Simulation summary

formula & space group & case & method & volume per atom [Å³ per atom] & measured \\
\hline
trigonal CdZnSeTe & P3m1 & - & rSCAN & 29 & - \\
Cs3As & P63/mmc & - & r²SCAN+rVV10 & 47 & Cs3As (P63cm): volume 46.77 Å³/atom (293 K, diffraction) \\
cubic AlP & - & +1% uniaxial strain along [111] & GFN1-xTB (tight binding) & 22 & - \\
Li2CaCu2P2 & R-3m & - & hybrid DFT (HSE06) & 16 & - \\